PBE run on PtCu2 [Fd-3m, No. 227] finished: calculated band gap = 0.00 eV
r2SCAN run on RbNaPd4P4 [Pmc21, No. 26] finished: calculated band gap = 0.00 eV
r2SCAN run on PdPtBi2 [P-3m1] finished: calculated band gap = 0.00 eV
PBE run on In2ScGaAl4O12 [P1, No. 1] finished: calculated band gap = 3.23 eV
r2SCAN+U+rVV10 run on CoV2O4 [I41/amd, No. 141] finished: calculated band gap = 1.13 eV
RPBE run on Ta3MoC2 [P3m1, No. 156] finished: calculated band gap = 0.00 eV
HSE06 run on CuHg2AsSe4 [Cmc21, No. 36] finished: calculated band gap = 1.29 eV
r2SCAN run on lanthanum scandate [R-3c, No. 167] finished: calculated band gap = 4.62 eV [experimental value: LaScO3 (Pnma): band gap = 6.0 eV (onset of optical conductivity)]